Calculated properties

tetragonal HfSc2Cu in P4/mmm, no. 123 by MS-PBEl (remark: doubtful) => mean carrier speed at the Fermi energy 2.585 10⁵ m/s
TaNi in Pm-3m, on the lattice of TaCu by r2SCAN meta-GGA (remark: doubtful) => mean carrier speed at the Fermi energy 3.622 10⁵ m/s
hcp Co in P6_3/mmc, no. 194, under uniaxial strain of -0.8% in the [1-100] direction by DFT (PBEsol) (remark: doubtful) => mean carrier speed at the Fermi energy 3.458 10⁵ m/s
V in Im-3m, -0.75% uniaxial strain along [111] by DFT (PBEsol) => mean carrier speed at the Fermi energy 4.073 10⁵ m/s, Drude plasma energy ħω_p averaged over directions 8.430 eV, intraband plasma energy for polarisation parallel to the basal plane 8.431 eV, Drude plasma energy ħω_p along the c axis 8.428 eV, ρ_0λ averaged over transport directions 3.381 10⁻¹⁶ Ω m², ρ_0λ within the basal plane 3.374 10⁻¹⁶ Ω m² [expt.: unstrained V (Im-3m): plasma energy = 5.2 eV, plasma energy = 4.92 eV (from infrared Drude fit, optical), plasma energy = 4.9 eV (295 K, Drude fit)]
trigonal AuAgIn2 in P3m1, no. 156 by BLYP (remark: doubtful) => mean carrier speed at the Fermi energy 8.150 10⁵ m/s
hexagonal InBi in P-6m2, no. 187, under uniaxial strain of -1% in the [0001] direction by HSE06 hybrid DFT => mean carrier speed at the Fermi energy 11.99 10⁵ m/s, uniaxial stress (tension positive) -1.093 GPa
Ni2CuGa in P4/mmm by DFT (PBEsol) (remark: doubtful) => mean carrier speed at the Fermi energy 3.762 10⁵ m/s
tetragonal Ni3Fe in I4/mmm, no. 139, constrained to the Ni3Al lattice by MS1 => mean carrier speed at the Fermi energy 3.231 10⁵ m/s, spin polarisation near the Fermi level -59.90 %, highest spin moment of any atom 3.052 μB [expt.: unstrained Ni3Fe (Cu3Au type, Pm-3m): ordered moment = 2.97 μB (for Fe, ordered, neutron diffraction)]
cubic Ag3Cd in Pm-3m, no. 221, constrained to the Ag3In lattice by r2SCAN meta-GGA (remark: doubtful) => mean carrier speed at the Fermi energy 13.21 10⁵ m/s
CdSbP in P3m1 by rVV10 (remark: doubtful) => mean carrier speed at the Fermi energy 7.324 10⁵ m/s
rhombohedral RuCuAl2 in R3m, no. 160 by DFT (PBEsol) (remark: doubtful) => mean carrier speed at the Fermi energy 4.741 10⁵ m/s